Values from experiment

As measured, Cd3As2O8 (P21/c, 52 atoms per cell, diffraction) is found to have a conventional cell volume of 723.4 Å³.
As measured, Ag2HgS2 (P21/c, 10 atoms per cell, diffraction) is found to have a conventional cell volume of 203.4 Å³.
As measured, LaTlPd (P-62m, 9 atoms per cell, diffraction) is found to have a conventional cell volume of 216.2 Å³.
Sr2BN2Cl (Pnma, Z = 4, single crystal, single-crystal diffraction) was studied experimentally, and its conventional cell volume equals 473.4 Å³.